Simulation summary

Q: What does phonons alone in r2SCAN, at 300 K give for Ba3Al2Si2 (Immm)?
A: The electron λ_mfp (300 K, r2SCAN) is 5.2 nm.

Q: What does anisotropic Eliashberg theory in PBEsol give for ε-Ni3N?
A: The Tc obtained by solving the anisotropic Eliashberg equations is 0.0 K.

Task: estimate the r2SCAN+rVV10 result for Rh2CuSb (Fm-3m).
Answer: volume per atom 14.5 Å³/atom

Q: What does r2SCAN meta-GGA give for Li5Ir2Ga2 (P-3m1)?
A: The formation energy per atom is -0.39 eV per atom.

Task: estimate the r2SCAN+U result for Sr5LaFeO8 (I4mm).
Answer: maximum atomic magnetic moment μ_max 3.77 μ_B, volume magnetization μ0M 0.00 T and energy gain of the FM state over the most stable alternative spin configuration -276 meV per magnetic atom

Task: estimate the DFT (PBE) result for HgPbMg2Se4 (P3m1) (1 + 1 superlattice).
Answer: effective mass of electrons 0.14 m0

Q: What does r2SCAN meta-GGA give for Li3Ca3Cu2P2 (R3m)?
A: The volume per atom is 19.5 Å³/atom.

Q: What does r2SCAN+D3(BJ) give for a sheet of SnSSe (Cm) (1 layer)?
A: The energy of cleavage is 0.28 J m⁻².

Q: What does r2SCAN+rVV10 give for Ho2Sb5 (P21/m)?
A: The D_calc is 7.99 g/cm^3, the E_compound − E_competing phases is 26 meV per atom and the density of states at the Fermi level is 0.25 per eV per atom.

Task: estimate the r2SCAN meta-GGA result for U3CS (C2).
Answer: volume per atom 18.5 Å³/atom

Task: estimate the PBEsol+D3 result for CsAu (Pm-3m) (uniaxial ε_[001] = -3.6%, ε⊥ = 0).
Answer: calculated min. direct gap 1.025 eV

Q: What does DFT-LDA give for monteponite (CdO)?
A: The G_Hill is 51.28 GPa, the polycrystalline Young's modulus (Hill) is 139.2 GPa, the C11 is 240.5 GPa, the C12 is 124.3 GPa, the C44 is 47.18 GPa and the Poisson's ratio from the Hill-averaged bulk and shear moduli is 0.358.

Q: What does r2SCAN meta-GGA give for CdPd (P-6m2)?
A: The lowest zone-centre optic mode frequency (negative when imaginary) is 101.1 1/cm, the phonon-induced electrical resistivity parallel to the basal plane at 300 K is 6.591 uOhm cm, the e-ph resistivity at 300 K (I ∥ c) is 4.556 uOhm cm and the 300 K electron mean free path is 20.92 nm.

Q: What does DFT-LDA give for L12 AuCu3 (at 12 GPa)?
A: The volume per atom is 11.8 Å³/atom.
Experiment gives AuCu3 (Pm-3m) at ambient pressure a volume of 13.08 Å³/atom (diffraction).

Q: What does r2SCAN+rVV10, averaged at 300 K give for Bi4Th3O8S4 (I4/mmm)?
A: The avg. mh* is 0.20 m0.

Q: What does r2SCAN+rVV10 give for TlPO3 (Pnma)?
A: The D_calc is 5.90 g/cm^3, the E_compound − E_competing phases is 14 meV per atom and the E_coh per atom is 4.89 eV per atom.